According to PET-OMAD-S (machine-learned potential), L12 HfIr<sub>3</sub> has a volume per atom of 15.1 Å^3/atom. When it is measured, the volume is 15.13 Å³/atom (diffraction).
According to r²SCAN+rVV10, Ca(OH)<sub>2</sub>-II has a G-modulus of 37 GPa and a Young's modulus E of 92 GPa. In experiments on Ca(OH)2 (P-3m1), the shear modulus is 21.2 GPa (single crystal, Brillouin scattering) and the Young's modulus is 51.4 GPa (single crystal, Brillouin scattering).
At the r2SCAN level, Zr<sub>6</sub>Ni<sub>2</sub>Sn (Immm, No. 71) shows a magnetic moment of 0.16 μ_B/atom.
At the PBE+U level, NiMnAc<sub>2</sub>O<sub>6</sub> (Fm-3m, No. 225) shows a ΔE<sub>f</sub> of -2.69 eV/atom.